{"formula": "Sn2GaCsS6", "sg": "P1", "xc": "r2SCAN+rVV10", "theoretical density [g cm⁻³]": 3.87, "decomposition energy (negative if stable) [meV/atom]": 8, "E_coh [eV/atom]": 3.71}
{"formula": "CsHg2Bi2", "sg": "I4/mmm", "xc": "DFT (r2SCAN)", "mean atomic volume [Å3/atom]": 36.1}
{"formula": "ZrGaAl2", "sg": "I4/mmm", "xc": "phonons alone in PBEsol, at 300 K", "electron mean free path λ (300 K) [nm]": 14.0}
{"formula": "CuSiO3", "sg": "Pmma", "xc": "r2SCAN+D4", "computed band gap [eV]": 1.66, "lab value": "CuSiO3 (dehydrated dioptase, R-3): band gap = 3.52 eV (powder, 300 K, UV-VIS reflectance)"}
{"formula": "L12 Ag3Mg", "case": "under biaxial strain of -2.4% in the (001) plane", "xc": "DFT-PBEsol", "remark": "doubtful: the k-mesh, or the interpolation on it, may be too coarse", "theoretical density [g cm⁻³]": 8.620, "first-shell Ag bond distance (max.) [Å]": 2.904, "strain along the (001) plane normal [%]": 3.706}
{"formula": "alpha-Ta2C", "sg": "P-3m1", "xc": "DFT-PBEsol", "(ρλ)_c [10⁻¹⁶ Ω m²]": 19.91}
{"formula": "Zn3AcN3", "sg": "R-3", "xc": "hybrid DFT (HSE06)", "computed minimum direct band gap [eV]": 1.91, "theoretical density [g cm⁻³]": 7.64, "decomposition energy (negative if stable) [meV/atom]": 104}
{"formula": "LaKS2", "sg": "R-3m", "xc": "DFT (LDA)", "mean atomic volume [Å3/atom]": 27.1, "lab value": "volume = 28.79 Å³/atom (300 K, diffraction)"}